Computed values

[optB86b-vdW] Cd4SnSiO8 (F-43m): volume = 13.1 Å³ per atom
[HSE06] Pr3Sn (Pm-3m): volume = 30.9 Å³ per atom
[r2SCAN] WCo5Ga4 (P4/mmm): volume = 12.0 Å³ per atom
[HSE06] W2B (I4/mcm): volume = 12.2 Å³ per atom; vs observed: volume = 12.26 Å³/atom (diffraction)
[r2SCAN+D3(BJ)] C6H8N2 (P21/c), P = 4.5 GPa: volume = 7.1 Å³ per atom; vs observed: C6H8N2 (P21/c) at ambient pressure: volume = 9.21 Å³/atom (296 K, diffraction)
[PBEsol] GeSc2S2Te2 (Pmm2), P = 0.5 GPa: volume = 24.0 Å³ per atom
[r2SCAN] VPt4Si5 (P3m1), (0001) plane strained biaxially by +0.8%: volume = 16.3 Å³ per atom
[r2SCAN] Eu(HF)(BF4)2F (P21/m): volume = 11.6 Å³ per atom